Ag₅ZrO₃ (P31m) by r2SCAN meta-GGA (remark: without LO-TO splitting) -> highest-frequency Γ mode without LO–TO splitting 682 cm⁻¹
HfVS2Te2 (P-3m1), on the lattice of HfSnS2Te2 by rVV10 (remark: without LO-TO splitting) -> highest-frequency Γ mode without LO–TO splitting 210 cm⁻¹
CdZn₃Cu₂Ru₂ (Fmmm), +2% biaxial strain parallel to (001) by DFT (PBEsol) (remark: without LO-TO splitting) -> highest-frequency Γ mode without LO–TO splitting 282 cm⁻¹
IrPd₇ (Fm3̄m) by r2SCAN meta-GGA (remark: without LO-TO splitting) -> highest-frequency Γ mode without LO–TO splitting 234 cm⁻¹
AuRb₂Cl (R3̄m) by GAM (remark: without LO-TO splitting) -> highest-frequency Γ mode without LO–TO splitting 114 cm⁻¹
Ti₂NiS₄ (C2/m) by r2SCAN meta-GGA (remark: without LO-TO splitting) -> highest-frequency Γ mode without LO–TO splitting 389 cm⁻¹
HgZnS2 (P63mc), on the lattice of HgZnSe2 by DFT (PBEsol) (remark: without LO-TO splitting) -> highest-frequency Γ mode without LO–TO splitting 267 cm⁻¹
Pb₃SSe₂ (P3̄m1), +0.75% biaxial strain parallel to (0001) by PET-MAD-S 1.6 (machine-learned potential) (remark: without LO-TO splitting) -> highest-frequency Γ mode without LO–TO splitting 194 cm⁻¹
normal spinel Fe₂ZnO₄ by r2SCAN meta-GGA (remark: without LO-TO splitting) -> highest-frequency Γ mode without LO–TO splitting 651 cm⁻¹ [measured: highest zone-centre phonon 647 cm⁻¹ (spinel, 300 K, Raman spectroscopy)]
Ge₄AsP₃ (I4mm), under 3 GPa by r2SCAN meta-GGA (remark: without LO-TO splitting) -> highest-frequency Γ mode without LO–TO splitting 344 cm⁻¹
AgLuYO₂ (I4mm) by MACE-MPA-0 (machine-learned potential) (remark: without LO-TO splitting) -> highest-frequency Γ mode without LO–TO splitting 459 cm⁻¹
GeS₂ (I4̄2d), +1.2% biaxial strain parallel to (110) by HISS (remark: without LO-TO splitting) -> highest-frequency Γ mode without LO–TO splitting 427 cm⁻¹